Task: give the experimental result for EuF2 (Fm-3m, Z = 4, powder diffraction).
Answer: unit cell volume 199.2 Å³, or 16.60 Å³ per atom

Task: give the experimental result for NdSi2Ru2 (I4/mmm, Z = 2, diffraction).
Answer: unit cell volume 171.2 Å³, or 17.12 Å³ per atom

Task: give the experimental result for Nb4Ni4Si7 (Co4Zr4Ge7 type, I4/mmm, Z = 4).
Answer: unit cell volume 788.3 Å³, or 13.14 Å³ per atom

Task: give the experimental result for Ac2O3 (hexagonal, P-3m1, 5 atoms per cell).
Answer: unit cell volume 90.82 Å³, or 18.16 Å³ per atom

Task: give the experimental result for PrNiO3 (rhombohedral R-3c, R-3c, 30 atoms per cell, 873 K, hexagonal axes).
Answer: unit cell volume 339.2 Å³, or 11.31 Å³ per atom

Q: What unit cell volume has been measured for Re (hcp (A3), P63/mmc, 2 atoms per cell, 298 K)?
A: 29.36 Å³, or 14.68 Å³ per atom.

Q: What unit cell volume has been measured for EuCu3Fe4O12 (A-site ordered quadruple perovskite, low-temperature antiferromagnetic insulator, Im-3, 40 atoms per cell, ceramic, 100 K, synchrotron X-ray diffraction)?
A: 400.8 Å³, or 10.02 Å³ per atom.

Q: What unit cell volume has been measured for CoF2 (rutile, P42/mnm, Z = 2)?
A: 70.17 Å³, or 11.69 Å³ per atom.

Q: What unit cell volume has been measured for Be2C (CaF2 type, Fm-3m, Z = 4)?
A: 82.31 Å³, or 6.86 Å³ per atom.

Task: give the experimental result for TiO (NaCl type, Fm-3m, Z = 4, stoichiometric, about 16% vacant lattice sites).
Answer: unit cell volume 72.1 Å³, or 9.01 Å³ per atom

Task: give the experimental result for CaH12Br2O6 (P321, Z = 1, diffraction).
Answer: unit cell volume 231.8 Å³, or 11.04 Å³ per atom

Q: What unit cell volume has been measured for Pt3U (D0_19, P63/mmc, 8 atoms per cell)?
A: 140.1 Å³, or 17.52 Å³ per atom.

Q: What unit cell volume has been measured for Zn3Ti (L1_2 (AuCu3 type), Pm-3m, 4 atoms per cell)?
A: 62.01 Å³, or 15.50 Å³ per atom.

Q: What unit cell volume has been measured for AuCN (hexagonal, P6mm, 3 atoms per cell)?
A: 50.96 Å³, or 16.99 Å³ per atom.

Task: give the experimental result for Na2MoO4 (spinel, Fd-3m, Z = 8, 298 K).
Answer: unit cell volume 755.6 Å³, or 13.49 Å³ per atom

Task: give the experimental result for Eu2Ga3Ir (P63/mmc, Z = 2, 293 K, diffraction).
Answer: unit cell volume 242.7 Å³, or 20.23 Å³ per atom